Computed values

Crystal  Symmetry  System  Theory  Volume [Å³ per atom]  experiment
Ru2SrGeAs  I4mm  -  SCAN+rVV10  18.8  -
HfSn2GeN4  Cm  under uniaxial strain of +1% in the [010] direction  PET-MAD-S 1.6+D3(BJ) (machine-learned potential)  15.2  -
SNAS (Sr3Al3Si2NbO14)  -  -  DFT-PBEsol  12.7  -
PtPd2Mg8  Immm  -  DFT-r2SCAN  18.2  -
MgTe (magnesium telluride)  P42/mnm  under uniaxial strain of -0.5% in the [100] direction  DFT-PBEsol  34.8  unstrained MgTe (P63mc): volume 33.00 Å³/atom (diffraction)
In2Ru  P4/mmm  -  DFT-PBEsol  20.8  -
Mo4W3V  Pmmm  -  DFT-r2SCAN  15.4  -
RuNiTi2Sb2  I-42d  -  DFT-r2SCAN  18.1  -
NiLiRb5Si2O8  C2/c  -  r2SCAN+U  17.5  volume 17.51 Å³/atom (diffraction)
PdPtAg4  Pmmm  -  DFT-r2SCAN  16.4  -
HfNb3Mo2Ge4  Amm2  -  PET-OMat-S (machine-learned potential)  16.8  -
ThMgBr6  C2/m  -  HSE06+D3(BJ)  31.3  -
Pb2NbTaY2  P-4m2  -  PET-MAD-S 1.6 (machine-learned potential)  24.6  -
half-Heusler CoMnSb  F-43m  -  DFT-r2SCAN  16.7  -
MgAg4Zn2  I4/mmm  -  DFT-r2SCAN  17.3  -
GdOCl (gadolinium oxychloride)  P4/nmm  -  DFT-r2SCAN  17.4  -
AgCu3Cl4  I-42m  -  HISS  21.7  -
fct PtCo  -  -  rSCAN  13.4  volume 13.34 Å³/atom (diffraction)
SnNa2HBr5  Cmc21  -  r2SCAN+rVV10  26.9  -
RuC  P-6m2  -  DFT-r2SCAN  9.8  -
Al4Au7Y3  C2/m  -  DFT-r2SCAN  19.4  -
SrSiO3  R-3c  -  DFT-r2SCAN  14.8  SrSiO3 (C2/c): volume 14.87 Å³/atom (293 K, diffraction)
C16H12ClFN2  P-1  -  r2SCAN+rVV10  10.1  -
Ta11W  Cmmm  +4.5% biaxial strain in the (001) plane  DFT-r2SCAN  18.4  -
C14H10N4O6Zn  P-1  -  r2SCAN+rVV10  10.2  volume 10.80 Å³/atom (150 K, diffraction)
Mo2Ca3Si4O14  C2/c  -  r2SCAN+U  12.2  -
Y2Sr2As3  R-3m  -  optB86b-vdW  31.0  -
NOF3  Cc  -  r2SCAN+rVV10  12.3  -
MnSr2BaS4  Cmcm  -  r2SCAN+rVV10  26.7  -
SrLaRh2N2  P-4m2  -  DFT-HSE06  18.1  -
Zn2Rh4MnTi  P4/mmm  -  DFT-r2SCAN  13.7  -
CrBr2Cl  P1  -  rVV10  25.4  -